{"compound": "AuSnYb", "space_group": "Imm2", "method": "DFT-r2SCAN", "average Bader volume per Yb atom [Å3]": 16.8, "average Bader volume per Au atom [Å3]": 28.1, "average Bader volume per Sn atom [Å3]": 25.4}
{"compound": "BrCa3ClS2", "space_group": "Cm", "method": "DFT-HSE06", "remark": "without LO-TO splitting", "highest optical phonon frequency at Γ [1/cm]": 282}
{"compound": "Mn3Sn", "space_group": "Fm-3m", "method": "r2SCAN+rVV10", "remark": "not the ground state", "enthalpy of formation [eV per atom]": 0.0}
{"compound": "EuLi2S4Si", "space_group": "I-42m", "method": "DFT-r2SCAN", "atomic volume [Å³ per atom]": 20}
{"compound": "ordered AgTe0.5S1.5", "space_group": "Cc", "method": "DFT-r2SCAN", "remark": "signs depend on the cell's orientation", "piezoelectric coefficient e31 [C/m2]": 0.44, "piezoelectric coefficient e32 [C/m2]": 0.47, "piezoelectric coefficient e33 [C/m2]": 0.51, "piezoelectric coefficient e35 [C/m2]": -0.07}
{"compound": "monoclinic HfTe3(001) grown on tetragonal NbPd3(001)", "method": "r2SCAN+rVV10", "work of separation (WoS) [J/m²]": 2.08, "shortest film–substrate distance [angstrom]": 2.58, "work function difference (HfTe3 minus NbPd3) [eV]": 0.157}
{"compound": "Hf3Zr3NiSn2", "space_group": "P-62m", "method": "DFT-r2SCAN", "lightness (L*)": 76, "a*": -1, "b*": 6, "chroma (C*ab)": 7}
{"compound": "Co2Sb3", "space_group": "R-3c", "method": "DFT-r2SCAN", "Co 3d PDOS per atom integrated over occupied states": 8.1, "normalized first moment of the occupied Co 3d projected density of states about EF [eV]": -1.83, "Sb 5s PDOS per atom integrated over occupied states": 1.7, "normalized first moment of the occupied Sb 5s projected density of states about EF [eV]": -9.61, "Sb 5p PDOS per atom integrated over occupied states": 3.3, "normalized first moment of the occupied Sb 5p projected density of states about EF [eV]": -3.53}
{"compound": "ScAl(BO3)2", "space_group": "R-3", "method": "DFT-r2SCAN", "√⟨u²⟩ per Cartesian component for Sc at 0 K [angstrom]": 0.041, "√⟨u²⟩ per Cartesian component for Al at 0 K [angstrom]": 0.043, "√⟨u²⟩ per Cartesian component for B at 0 K [angstrom]": 0.050, "√⟨u²⟩ per Cartesian component for O at 0 K [angstrom]": 0.051}
{"compound": "4H-CSi", "system": "complex formed by substitutional Mg on the Si site and antisite C on the Si sublattice", "method": "DFT-HSE06", "trap level Et − Ev (+/0) [eV]": 0.32, "trap depth Ec − Et (+/0) [eV]": 2.82, "trap level Et − Ev (0/−) [eV]": 0.70, "trap depth Ec − Et (0/−) [eV]": 2.44, "trap level Et − Ev (−/2−) [eV]": 1.52, "trap depth Ec − Et (−/2−) [eV]": 1.62}
{"compound": "La2In3Sn3", "space_group": "Pmmm", "method": "DFT-r2SCAN", "density of states at the Fermi level [per eV per atom]": 0.47}
{"compound": "C6H11N2O4P", "space_group": "C222_1", "method": "DFT-HSE06", "theoretical smallest valence-to-conduction band separation at the same k-point [eV]": 6.33, "theoretical Eg (with SOC) [eV]": 6.26}
{"compound": "CdSb2SrZn", "space_group": "P3m1", "method": "DFT-r2SCAN", "theoretical electronic band gap [eV]": 0.1}
{"compound": "CaIn2Ni", "space_group": "Cmcm", "method": "DFT-HSE06", "remark": "doubtful: it includes the strain energy of another functional's geometry", "enthalpy of formation [eV per atom]": -0.4}
{"compound": "La2Rh3PtGe4", "space_group": "P-4m2", "method": "DFT-r2SCAN", "lightness (L*)": 72, "a*": 5, "b*": 0.00, "chroma (C*ab)": 5}
{"compound": "In3Sr2Zn2", "space_group": "Cmcm", "method": "DFT-r2SCAN", "enthalpy of formation [eV per atom]": -0.4}
{"compound": "cubic InN", "method": "DFT-r2SCAN", "stiffness coefficient c11 [GPa]": 178, "stiffness coefficient c12 [GPa]": 120, "stiffness coefficient c44 [GPa]": 84.0}
{"compound": "KCN", "space_group": "Pmmn", "system": "electrons", "method": "r2SCAN+SOC", "Seebeck coefficient at 900 K and a carrier concentration of 1e+18 cm⁻³ [μV K⁻¹]": -734, "Seebeck coefficient at 900 K and a carrier concentration of 1e+19 cm⁻³ [μV K⁻¹]": -536, "Seebeck coefficient at 900 K and a carrier concentration of 1e+20 cm⁻³ [μV K⁻¹]": -342, "Seebeck coefficient at 900 K and a carrier concentration of 1e+21 cm⁻³ [μV K⁻¹]": -172}
{"compound": "body-centered tetragonal Pa(110) grown on trigonal MgO2H2(0001)", "method": "r2SCAN+rVV10", "remark": "this method failed a lab check: work of separation", "work of separation (WoS) [J/m²]": 0.52}
{"compound": "C40 Si2Ta", "space_group": "P6_422", "method": "DFT-r2SCAN", "shear modulus G [GPa]": 157, "Young's modulus of elasticity [GPa]": 373, "experimental value": "shear modulus 151 GPa (295 K, resonant ultrasound spectroscopy), Young's modulus 337 GPa (293 K)"}
{"compound": "Cu3K2P2Rb", "space_group": "R-3m", "method": "r2SCAN shifted to the HSE06 gap", "theoretical optical absorption onset relative to Eg [eV]": 0.02, "lowest photon energy with direct absorption coefficient α_dir ≥ 10 μm⁻¹ [eV]": 2.45, "direct absorption coefficient at 589 nm [per μm]": 1.2, "ideal solar cell efficiency η (thickness L = 0.5 μm, direct absorption) [%]": 20.3}
{"compound": "BaGe2MnS6", "space_group": "C2/c", "method": "DFT-r2SCAN", "Vzz(Ba) [×10²¹ V/m²]": 9.65, "ηQ(Ba)": 0.06, "abs(CQ) for Ba [MHz]": 55.1, "highest NQR transition frequency for Ba [MHz]": 27.5, "Vzz(Mn) [×10²¹ V/m²]": -2.46, "ηQ(Mn)": 0.33}
{"compound": "In6WO12", "space_group": "R-3", "system": "(10-11) surface, ending in InO2 over In, from the bulk band edges", "method": "DFT-HSE06", "surface ionization potential (IP) [eV]": 7.9}
{"compound": "Br3RbV", "space_group": "P-3c1", "method": "DFT-HSE06", "theoretical smallest valence-to-conduction band separation at the same k-point [eV]": 4.18}
{"compound": "Nb3S6Sn", "space_group": "P6_322", "method": "PBEsol+SOC", "superconducting Tc (mu* = 0.10) [K]": 0.00, "superconducting Tc (mu* = 0.16) [K]": 0.00}
{"compound": "Pa2CH2", "space_group": "P-3m1", "method": "DFT-r2SCAN", "imaginary part of the interband dielectric function at 3 eV": 12, "imaginary part of the interband dielectric function at 5 eV": 5.4}
{"compound": "suzukiite (BaO7Si2V)", "system": "absolute temperature 300 K", "method": "r2SCAN+U", "median velocity of phonons carrying heat along the best-conducting direction [km s⁻¹]": 2.8, "κ-weighted median phonon lifetime for transport along the most conductive direction [ps]": 11}
{"compound": "CrSe6Sn3", "space_group": "R3", "system": "119Sn Mössbauer spectroscopy", "method": "r2SCAN+rVV10", "average isomer shift relative to CaSnO3 or SnO2 [mm/s]": 2.77}
{"compound": "Rh2Ti3W", "space_group": "P4/mmm", "method": "DFT-r2SCAN", "real part ε1 of the complex permittivity for 633 nm light": -3.7, "Im(ε) at 633 nm": 25}
{"compound": "PRuSe", "space_group": "P2_1/c", "method": "r2SCAN+SOC", "remark": "The undoped crystal's own electrons and holes change the coefficient by 10 μV/K or more up to 10¹⁹ per cm³ at 600 K and up to 10²⁰ at 900 K, and the second set's often at heavier doping and lower temperature too. Those values hang on the gap, and on giving electrons and holes the same relaxation time. r2SCAN usually makes a gap too narrow. HSE06 gives these bands a gap of 0.81 eV", "intrinsic Seebeck coefficient at room temperature [μV K⁻¹]": 198, "intrinsic Seebeck coefficient at 600 K [μV K⁻¹]": 111, "intrinsic Seebeck coefficient at 900 K [μV K⁻¹]": 83}
{"compound": "GdIRh", "space_group": "P-3m1", "method": "r2SCAN+rVV10", "average net Bader charge per Gd atom [e]": 1.69, "average net Bader charge per Rh atom [e]": -1.02, "average net Bader charge per I atom [e]": -0.67}
{"compound": "alpha-Ni2O7P2", "system": "absolute temperature 300 K", "method": "r2SCAN+U", "κL,a [W/m·K]": 6.3, "phonon thermal conductivity along b [W/m·K]": 4.8, "lattice thermal conductivity along [001] [W/m·K]": 5.9}